[the RPA on formation and cohesion (on r2SCAN's orbitals)] SbSc2 (space group #129): cohesive energy in the random-phase approximation = 4.39 eV/atom, energy of formation from the elements within the RPA = -0.85 eV/atom
[the RPA on formation and cohesion (on r2SCAN's orbitals)] Ru2TaTi (space group #225): cohesive energy in the random-phase approximation = 7.00 eV/atom
[the RPA on formation and cohesion (on r2SCAN's orbitals)] diopside (calcium magnesium disilicate) (space group #15): cohesive energy in the random-phase approximation = 5.90 eV/atom, energy of formation from the elements within the RPA = -3.25 eV/atom [lab value: formation enthalpy = -3210.8 kJ/mol (diopside, 298.15 K)]
[the RPA on formation and cohesion (on r2SCAN's orbitals)] TiW4Si3 (space group I4/mcm): cohesive energy in the random-phase approximation = 6.73 eV/atom
[the RPA on formation and cohesion (on r2SCAN's orbitals)] (C4H4N2)(C2I2) (space group P-1): cohesive energy in the random-phase approximation = 4.24 eV/atom, energy of formation from the elements within the RPA = 0.32 eV/atom
[the RPA on formation and cohesion (on r2SCAN's orbitals)] sinoite (disilicon dinitride oxide): cohesive energy in the random-phase approximation = 5.96 eV/atom, energy of formation from the elements within the RPA = -1.77 eV/atom [lab value: formation enthalpy = -888 kJ/mol (powder, 298.15 K, Knudsen-cell mass spectrometry)]
[the RPA on formation and cohesion (on r2SCAN's orbitals)] orthorhombic perovskite yttrium orthoscandate: cohesive energy in the random-phase approximation = 7.00 eV/atom, energy of formation from the elements within the RPA = -3.89 eV/atom
[the RPA on formation and cohesion (on r2SCAN's orbitals)] rutile tin(IV) oxide (space group #136): cohesive energy in the random-phase approximation = 4.68 eV/atom [lab value: cohesive energy = 1381.1 kJ/mol (standard enthalpy of atomisation at 298 K)]
[the RPA on formation and cohesion (on r2SCAN's orbitals)] CuPt7 (space group #225): cohesive energy in the random-phase approximation = 5.39 eV/atom, energy of formation from the elements within the RPA = -0.097 eV/atom
[the RPA on formation and cohesion (on r2SCAN's orbitals)] AsSc3Te2 (space group #166): cohesive energy in the random-phase approximation = 4.58 eV/atom
[the RPA on formation and cohesion (on r2SCAN's orbitals)] CaCo2B6 (space group Immm): cohesive energy in the random-phase approximation = 5.15 eV/atom
[the RPA on formation and cohesion (on r2SCAN's orbitals)] white tin (elemental tin): cohesive energy in the random-phase approximation = 3.27 eV/atom [lab value: cohesive energy = 3.14 eV per atom (tetragonal)]